Cs2TiTe2Se (P-1) by r2SCAN+rVV10 => volume per atom 43.2 Å^3/atom
GaSb (Cmc2_1) by r2SCAN+D3(BJ)-ATM => volume per atom 28.4 Å^3/atom
Al5InSb2As4 (P3m1) by PET-OMat-S+D3(BJ) (machine-learned potential) => volume per atom 25.7 Å^3/atom
NbP2 (C2/m) by TM => volume per atom 15.7 Å^3/atom
CsOsTaO6 (Imma) by DFT-r2SCAN => volume per atom 15.3 Å^3/atom
NiSnF6 (R-3), 5 GPa by DFT-HSE06 => volume per atom 12.0 Å^3/atom; vs experiment: NiSnF6 (R-3) at ambient pressure: volume 13.18 Å³/atom (diffraction)
ScCo2 (Fd-3m) by PET-OMat (a learned potential that was trained on PBE), at its own relaxed structure and not DFT's => volume per atom 13.6 Å^3/atom; vs experiment: volume 13.63 Å³/atom (diffraction)
Li2LaAlTe4 (P2/m) by DFT-PBEsol => volume per atom 27.1 Å^3/atom
InGaSSe2 (Cc) by SevenNet-l3i5 (machine-learned potential) => volume per atom 31.9 Å^3/atom
C16H14CoN2O5 (P-1) by r2SCAN+rVV10 => volume per atom 9.3 Å^3/atom
Hf2V3Rh (R-3m), -0.5% biaxial strain in the (0001) plane by DFT-PBEsol => volume per atom 15.7 Å^3/atom
ordered NbRhSn0.5Ge0.5 (Pm) by DFT-r2SCAN => volume per atom 18.5 Å^3/atom
CuBS0.75Se1.25 (I-42d), random alloy by DFT-r2SCAN => volume per atom 15.8 Å^3/atom
TaV2C2 (R-3m) by optPBE-vdW => volume per atom 11.3 Å^3/atom
OsPt5 (Cmmm) by HISS => volume per atom 14.7 Å^3/atom
Ag2HgSiSe4 (Pmn2_1) by DFT-PBEsol => volume per atom 25.0 Å^3/atom